Computed values

In2SnF6 (Fm-3m) by DFT (PBEsol) (remark: without LO-TO splitting) => highest optical phonon frequency at Γ 539 cm⁻¹
cubic Ir3Ge7 (iridium germanide) (Im-3m) by r2SCAN meta-GGA (remark: without LO-TO splitting) => highest optical phonon frequency at Γ 283 cm⁻¹
rhombohedral Nb2AuC (niobium gold carbide) (R3m) by PET-OMAD-S (machine-learned potential) (remark: without LO-TO splitting) => highest optical phonon frequency at Γ 649 cm⁻¹
SrCaAs2 (P-62m) by r2SCAN+rVV10 (remark: without LO-TO splitting) => highest optical phonon frequency at Γ 242 cm⁻¹
monoclinic Cs2La2CeS6 (cesium lanthanum cerium sulfide) (C2/m) by r2SCAN+rVV10 (remark: without LO-TO splitting) => highest optical phonon frequency at Γ 273 cm⁻¹
orthorhombic ordered Al0.5In0.5P0.25As0.25Sb0.5 (Fmm2), +2% uniaxial strain along [100], other dimensions held by HSEsol (remark: without LO-TO splitting) => highest optical phonon frequency at Γ 355 cm⁻¹
NaInS2 (P3m1) by AM05 (remark: without LO-TO splitting) => highest optical phonon frequency at Γ 296 cm⁻¹; vs experiment: NaInS2 (rhombohedral layered, R-3m): highest zone-centre phonon = 293 cm⁻¹ (film, 300 K, Raman)
perovskite MnTiO3 by r2SCAN+U (remark: has imaginary modes; without LO-TO splitting) => highest optical phonon frequency at Γ 775 cm⁻¹; vs experiment: MnTiO3 (ilmenite, R-3): highest zone-centre phonon = 684 cm⁻¹ (ceramic, 300 K, Raman spectroscopy)
tetragonal Ag-Cu compound AgCu5 (P4/mmm), +1.5% uniaxial strain along [110] by HSE06 hybrid DFT (remark: without LO-TO splitting) => highest optical phonon frequency at Γ 222 cm⁻¹
vulcanite CuTe (Pmmn) by rVV10 (remark: without LO-TO splitting) => highest optical phonon frequency at Γ 194 cm⁻¹
xenotime TmPO4 by r2SCAN meta-GGA (remark: without LO-TO splitting) => highest optical phonon frequency at Γ 1069 cm⁻¹; vs experiment: highest zone-centre phonon = 1065 cm⁻¹ (single crystal, 295 K, polarised Raman scattering)
tetragonal ordered Hg0.4Mg0.6S0.8Se0.2 (I-4m2) by DFT (PBEsol) (remark: without LO-TO splitting) => highest optical phonon frequency at Γ 362 cm⁻¹
trigonal ordered W0.75Mo0.25Se0.5Te1.5 (P3m1), +1.2% uniaxial strain along [1-100] by rVV10 (remark: without LO-TO splitting) => highest optical phonon frequency at Γ 275 cm⁻¹
orthorhombic Fe2AlB2 (iron aluminum boride) (Cmmm) by r2SCAN meta-GGA (remark: without LO-TO splitting) => highest optical phonon frequency at Γ 904 cm⁻¹
CrTiO3 (P1) by r2SCAN+U (remark: without LO-TO splitting) => highest optical phonon frequency at Γ 651 cm⁻¹
orthorhombic Hg3SeTe2 (Imm2) by DFT (PBEsol) (remark: without LO-TO splitting) => highest optical phonon frequency at Γ 164 cm⁻¹
trigonal Fe-Ni compound FeNi2 (P-3m1) by MACE-MPA-0 (machine-learned potential) (remark: without LO-TO splitting) => highest optical phonon frequency at Γ 260 cm⁻¹
Li2SrGeSe2S2 (Fmm2) by DFT (PBEsol) (remark: without LO-TO splitting) => highest optical phonon frequency at Γ 385 cm⁻¹
monoclinic LiO (lithium oxide) (C2/m) by r2SCAN meta-GGA (remark: without LO-TO splitting) => highest optical phonon frequency at Γ 879 cm⁻¹; vs experiment: LiO (P63/mmc): highest zone-centre phonon = 790 cm⁻¹ (powder, Raman)
monoclinic AgP3O8 (C2/m) by DFT (PBEsol) (remark: without LO-TO splitting) => highest optical phonon frequency at Γ 1249 cm⁻¹
LiY2AuO2Te2 (P-4m2), +2.4% uniaxial strain along [100], other dimensions held by HISS (remark: without LO-TO splitting) => highest optical phonon frequency at Γ 478 cm⁻¹
monoclinic FeBr2·4H2O (P21/c) by r2SCAN+U+rVV10 (remark: without LO-TO splitting) => highest optical phonon frequency at Γ 3597 cm⁻¹
monoclinic W2MoS3Se3 (Cm) by PET-OMAD-S+D3(BJ) (machine-learned potential) (remark: without LO-TO splitting) => highest optical phonon frequency at Γ 432 cm⁻¹
orthorhombic ordered In0.5Ga0.5P0.5As0.5 (Pmn21) by DFT (PBEsol) (remark: without LO-TO splitting) => highest optical phonon frequency at Γ 349 cm⁻¹
tetragonal Sr4Sb2O (I4mm), +2.4% biaxial strain in the (001) plane, other dimensions held by r2SCAN meta-GGA (remark: without LO-TO splitting) => highest optical phonon frequency at Γ 258 cm⁻¹
monoclinic ordered AuGaSe1.5S0.5 (Pm) by r2SCAN+D3(BJ) (remark: without LO-TO splitting) => highest optical phonon frequency at Γ 363 cm⁻¹
Pb2MgSnTe4 (R3m) by r2SCAN meta-GGA (remark: without LO-TO splitting) => highest optical phonon frequency at Γ 197 cm⁻¹
InSb-I, +1.2% uniaxial strain along [110] by r2SCAN meta-GGA (remark: without LO-TO splitting) => highest optical phonon frequency at Γ 173 cm⁻¹; vs experiment: unstrained InSb (zinc blende, F-43m): highest zone-centre phonon = 180 cm⁻¹ (Raman spectroscopy)
trigonal Pd2Ga2Ge (palladium gallium germanide) (P-3m1) by HSE06 hybrid DFT (remark: without LO-TO splitting) => highest optical phonon frequency at Γ 216 cm⁻¹
cubic ordered Ba0.25Ca0.75F2 (Pm-3m) by r2SCAN meta-GGA (remark: without LO-TO splitting) => highest optical phonon frequency at Γ 401 cm⁻¹
orthorhombic BaAu2P4 (barium gold phosphide) (Fddd) by r2SCAN meta-GGA (remark: without LO-TO splitting) => highest optical phonon frequency at Γ 454 cm⁻¹
orthorhombic Ti6N (titanium nitride) (Cmmm) by MACE-MPA-0 (machine-learned potential) (remark: without LO-TO splitting) => highest optical phonon frequency at Γ 539 cm⁻¹